DFT results

PBEsol+DMFT run on TiCoCu2 in Fmmm finished: electronic heat capacity coefficient = 4.088 mJ/(mol K²)
PBEsol+DMFT run on CrIr2Zn in Cmmm finished: electronic heat capacity coefficient = 8.108 mJ/(mol K²)
r²SCAN+U+rVV10 run on beta-TiBr3 in P63/mcm finished: phonon entropy S_ph(50 K) = 28.8 J/(mol K), phonon entropy S_ph(100 K) = 68.8 J/(mol K), phonon entropy S_ph(200 K) = 125.6 J/(mol K), phonon entropy S_ph(298 K) = 162.8 J/(mol K), phonon entropy S_ph(600 K) = 230.8 J/(mol K), phonon entropy S_ph(1000 K) = 281.6 J/(mol K) [measured: TiBr3 (R-3): standard entropy 176.6 J/(mol K) (298.15 K, evaluated compilation)]
r²SCAN run on Pd3PtAu12 in P4/mmm finished: energy above the hull (EAH) = 13 meV per atom, cohesive energy of the solid = 3.75 eV atom⁻¹, D(E_F) = 0.35 per eV per atom, γ_band = 13.3 mJ/(mol K²), crystallographic density D_x = 17.74 g/cm³, formation energy with SOC = -0.063 eV atom⁻¹
r²SCAN run on TaMnCo in Imma finished: energy above the hull (EAH) = 96 meV per atom, cohesive energy of the solid = 5.44 eV atom⁻¹, D(E_F) = 0.68 per eV per atom, γ_band = 4.80 mJ/(mol K²), crystallographic density D_x = 12.16 g/cm³, formation energy with SOC = -0.143 eV atom⁻¹
r²SCAN+U run on orthorhombic TmCoO3 finished: phonon entropy S_ph(50 K) = 5.0 J/(mol K), phonon entropy S_ph(100 K) = 19.5 J/(mol K), phonon entropy S_ph(200 K) = 54.0 J/(mol K), phonon entropy S_ph(298 K) = 86.5 J/(mol K), phonon entropy S_ph(600 K) = 160.0 J/(mol K), phonon entropy S_ph(1000 K) = 220.5 J/(mol K)
r²SCAN run on Ca2Au3Zn4Sn in P-4m2 finished: energy above the hull (EAH) = 62 meV per atom, cohesive energy of the solid = 2.84 eV atom⁻¹, D(E_F) = 0.41 per eV per atom, γ_band = 9.6 mJ/(mol K²), crystallographic density D_x = 8.53 g/cm³, formation energy with SOC = -0.498 eV atom⁻¹
r²SCAN run on SrGa3(BO3)4 in R32 finished: phonon entropy S_ph(50 K) = 14 J/(mol K), phonon entropy S_ph(100 K) = 68 J/(mol K), phonon entropy S_ph(200 K) = 198 J/(mol K), phonon entropy S_ph(298 K) = 312 J/(mol K), phonon entropy S_ph(600 K) = 576 J/(mol K), phonon entropy S_ph(1000 K) = 806 J/(mol K)
r²SCAN run on amorphous Fe74Sn26 (remark: a learned potential made the glass; some cells are partly ordered) finished: vibrational entropy at 300 K = 4.20 k_B per atom, phonon zero-point energy = 30.4 meV per atom
r²SCAN run on CuPdSe in C2/m finished: energy above the hull (EAH) = 108 meV per atom, cohesive energy of the solid = 3.67 eV atom⁻¹, D(E_F) = 0.53 per eV per atom, γ_band = 3.75 mJ/(mol K²), crystallographic density D_x = 8.45 g/cm³
r²SCAN+rVV10 run on Sb3Te2S in P-3m1 finished: energy above the hull (EAH) = 10 meV per atom, cohesive energy of the solid = 2.90 eV atom⁻¹, D(E_F) = 0.003 per eV per atom, γ_band = 0.048 mJ/(mol K²), crystallographic density D_x = 5.96 g/cm³, formation energy with SOC = -0.143 eV atom⁻¹
r²SCAN+U+rVV10 run on RbK2Cu2Cl6 in C2/m finished: energy above the hull (EAH) = 74 meV per atom, D(E_F) = 0.42 per eV per atom, γ_band = 10.8 mJ/(mol K²), crystallographic density D_x = 2.64 g/cm³
r²SCAN+U run on Cu4CoBr6F in Cm finished: energy above the hull (EAH) = 148 meV per atom, D(E_F) = 0.70 per eV per atom, γ_band = 19.7 mJ/(mol K²), crystallographic density D_x = 4.65 g/cm³
r²SCAN run on BaH2SiP4O14 in P-1 finished: constant-volume heat capacity at 50 K = 51 J/(mol K), constant-volume heat capacity at 100 K = 121 J/(mol K), constant-volume heat capacity at 200 K = 233 J/(mol K), constant-volume heat capacity at 298 K = 315 J/(mol K), constant-volume heat capacity at 600 K = 442 J/(mol K), constant-volume heat capacity at 1000 K = 499 J/(mol K)
PBEsol+DMFT run on VHfS4 in P-6m2 finished: electronic heat capacity coefficient = 19.002 mJ/(mol K²)
r²SCAN run on YZrRh in P-62m finished: energy above the hull (EAH) = 59 meV per atom, cohesive energy of the solid = 5.69 eV atom⁻¹, D(E_F) = 1.02 per eV per atom, γ_band = 7.20 mJ/(mol K²), crystallographic density D_x = 7.04 g/cm³
r²SCAN, harmonic run on CaB2C6 in Cmmm finished: first phonon band gap edge ratio from r2SCAN (upper/lower, 1 when there is no gap) = 1, vibrational zero-point energy at the r²SCAN level = 142.7 meV per atom, r2SCAN vibrational entropy at 298 K = 81.0 J/(mol K)
r²SCAN+DMFT at 600 K with a fixed double counting run on TiCo2Be in P4/mmm finished: percentage of magnetic-ion-derived states at the poorer edge of the DMFT gap E_g, reported as 0 if E_g is zero or set by a wide band = 0.00 %, electronic heat capacity coefficient by DMFT = 4.4 mJ/(mol K²)
PBEsol+DMFT run on NiAu4Ag in P4/mmm finished: electronic heat capacity coefficient = 9.660 mJ/(mol K²)
r²SCAN+rVV10 run on Cs4U(SCN)8 in P4/n finished: phonon entropy S_ph(50 K) = 197 J/(mol K), phonon entropy S_ph(100 K) = 412 J/(mol K), phonon entropy S_ph(200 K) = 708 J/(mol K), phonon entropy S_ph(298 K) = 914 J/(mol K), phonon entropy S_ph(600 K) = 1325 J/(mol K), phonon entropy S_ph(1000 K) = 1662 J/(mol K)
r²SCAN run on Pd3Hg in I4/mmm finished: energy above the hull (EAH) = 0.0 meV per atom, cohesive energy of the solid = 3.36 eV atom⁻¹, D(E_F) = 0.56 per eV per atom, γ_band = 5.28 mJ/(mol K²), crystallographic density D_x = 13.39 g/cm³, formation energy with SOC = -0.193 eV atom⁻¹
r²SCAN run on Ba2RhIrZn6 in R-3m finished: energy above the hull (EAH) = 0.0 meV per atom, cohesive energy of the solid = 2.95 eV atom⁻¹, D(E_F) = 0.47 per eV per atom, γ_band = 11.1 mJ/(mol K²), crystallographic density D_x = 7.18 g/cm³, formation energy with SOC = -0.402 eV atom⁻¹
r²SCAN+rVV10 run on SnGe2Te4 in C2/m finished: energy above the hull (EAH) = 65 meV per atom, cohesive energy of the solid = 3.16 eV atom⁻¹, D(E_F) = 0.37 per eV per atom, γ_band = 6.16 mJ/(mol K²), crystallographic density D_x = 6.19 g/cm³, formation energy with SOC = -0.067 eV atom⁻¹
r²SCAN run on Ni2RhS4 in Imma finished: energy above the hull (EAH) = 0.0 meV per atom, cohesive energy of the solid = 4.33 eV atom⁻¹, D(E_F) = 0.51 per eV per atom, γ_band = 8.33 mJ/(mol K²), crystallographic density D_x = 5.32 g/cm³